Formula; Space group; Case; Functional; Remark; Result
Ti2Nb6Mo; P-1; -; DFT (r2SCAN); -; states at the Fermi level 1.23 per eV per atom
1T-niobium(IV) telluride; -; -1.5% strain along [1-100], no Poisson relaxation; rVV10; -; lowest optical phonon at the zone centre (negative if imaginary) 103.7 cm⁻¹
BrI3Np; #63; -; r2SCAN+rVV10; -; "electron mass (along b) 6.5 m_e; electron mass (along a) 22 m_e; electron mass (along c) 29 m_e"
PbFI on InSe; -; -; r2SCAN+rVV10 with HSE06 band edges; this method failed a lab check: barrier for holes; hole barrier from the lower sheet into the upper 0.466 eV
Ni4UZn; #216; -; DFT (r2SCAN); -; "field gradient Vzz (Ni) -6.11 ×10²¹ V/m²; field gradient's asymmetry (Ni) 0.00; quadrupole coupling size (Ni) 23.9 MHz; highest NQR line (Ni) 12.0 MHz; field gradient Vzz (Zn) 0.32 ×10²¹ V/m²; field gradient's asymmetry (Zn) 0.00"
α-TiNBr; Pmmn; -; r2SCAN+rVV10; -; "electrons per atom (filled shells, Ti 3d) 2.2; band centre from the valence band top (filled shells, Ti 3d) -3.35 eV; electrons per atom (filled shells, N 2p) 4.1; band centre from the valence band top (filled shells, N 2p) -3.22 eV; electrons per atom (filled shells, Br 4p) 5.3; band centre from the valence band top (filled shells, Br 4p) -2.35 eV"
Co8Mn; #139; -; DFT (r2SCAN); -; "mean Bader charge (Mn) 0.50 e; mean Bader charge (Co) -0.06 e"
Ir0.492Ag0.508; #225; chemically disordered alloy; DFT (r2SCAN); -; energy of formation 0.4 eV/atom
Cu3Sb2; #72; -; DFT (r2SCAN); -; "colour CIELAB (L*) 82; colour CIELAB (a*) 6; colour CIELAB (b*) 6; colour CIELAB (C*) 9"
Al31Bi16CoSb16; #5; -; r2SCAN+rVV10; -; "density 5.29 g/cm³; energy above competing phases 67 meV/atom; cohesive energy 3.30 eV/atom; states at Fermi level 0.11 per eV per atom"
CdSe–CdS heterointerface grown on InP(001); -; -; HSE06 with spin–orbit coupling; -; "electron barrier from the first layer into the second 0.134 eV; hole barrier from the first layer into the second 0.654 eV; calculated first layer's gap 1.304 eV; calculated second layer's gap 2.092 eV"
Sr3Al2Ge2; Immm; -; DFT (r2SCAN); -; highest phonon energy 48 meV
Rh3Ta4; #191; -; DFT (r2SCAN); -; "reflectance (450 nm) 60 %; reflectance (550 nm) 60 %; reflectance (633 nm) 64 %; reflectance (650 nm) 63 %"
CoNiV6; #200; -; DFT (r2SCAN); -; "electrons per atom (filled shells, V 3d) 4.0; band centre from the Fermi level (filled shells, V 3d) -1.97 eV; electrons per atom (filled shells, Co 3d) 7.8; band centre from the Fermi level (filled shells, Co 3d) -2.37 eV; electrons per atom (filled shells, Ni 3d) 8.7; band centre from the Fermi level (filled shells, Ni 3d) -2.85 eV"
CaNi3; #166; -; DFT (r2SCAN); -; volume 14 Å³/atom
GaGe2In2ScTe6; #5; -; hybrid DFT (HSE06); -; volume 29 Å³/atom
FRhS; #156; S-site Cl; r2SCAN+rVV10 with HSE06 band edges; -; "zero phonon line (hole capture at charge 0) 1.28 eV; relaxation energy (hole capture at charge 0) 0.53 eV; mean phonon energy (hole capture at charge 0) 26 meV; lower bound on the Huang Rhys factor (hole capture at charge 0) 20.1; classical barrier to nonradiative capture (hole capture at charge 0) 0.26 eV; emission peak if radiative (hole capture at charge 0) 0.75 eV"
calcium gallium sulfide; #97; -; G0W0+BSE; -; refractive index at 589 nm with excitons 2.342
CsNa2CuO2; I4/mmm; -; DFT-PBEsol; without LO-TO splitting; top optical phonon 603 cm-1
Mn2Ni3Rh3; #47; -; DFT (r2SCAN); -; "log moment slope with log volume 0.83; hydrostatic bulk modulus 195 GPa"
Ga3Ir2Pd; #123; sheared by +4.5% between the [100] and [001] axes; DFT-PBEsol; without LO-TO splitting; top optical phonon 251 cm-1
Y2NiPt2; Immm; -; DFT (r2SCAN); -; "interband ε2 (3 eV) 9.9; interband ε2 (5 eV) 8.0"
Cs2AgTlCl2F4; I4/mmm; -; DFT (r2SCAN); -; volume 23 Å³/atom
GaPd2RhSc4; #166; -; DFT (r2SCAN); -; bulk modulus 117 GPa
AlSnS2; R-3m; -; hybrid DFT (HSE06); -; density of states within about 0.4 eV of the Fermi level 0.151 states/eV per atom
CuSbSe3; #36; -; r2SCAN+rVV10; -; "states at the Fermi level per eV per atom of its element (Cu 3d) 0.73; states at the Fermi level per eV per atom of its element (Sb 5s) 0.17; states at the Fermi level per eV per atom of its element (Sb 5p) 0.12; states at the Fermi level per eV per atom of its element (Se 4p) 0.80"
ordered MoGe0.5Si1.5; #38; -; DFT (r2SCAN); -; phonon-limited resistivity at 300 K 18 μΩ cm
ZnAlAsS; R3m; -; hybrid DFT (HSE06); -; calculated band gap 2.3 eV
CuMg4Ni3; #123; -; DFT (r2SCAN); -; "magnetisation 0.066 T; spin polarisation at Fermi level -5 %"
HfO4W; #65; -; r2SCAN+U; One compound that might be among its lowest competing phases, W8O21 (from the Materials Project, space group Pbam, with 116 atoms in its primitive cell), went uncalculated, so the energy above the hull may be too low; energy above hull 67 meV/atom
CrMo; #74; -; DFT (r2SCAN); -; states at the Fermi level 0.32 per eV per atom
magnesium hexafluoroarsenate; #2; conduction-band electrons; r2SCAN with spin–orbit coupling; -; "Seebeck coefficient at 900 K (doping 1e+18 per cm³) -628 μV/K; Seebeck coefficient at 900 K (doping 1e+19 per cm³) -430 μV/K; Seebeck coefficient at 900 K (doping 1e+20 per cm³) -237 μV/K; Seebeck coefficient at 900 K (doping 1e+21 per cm³) -77 μV/K"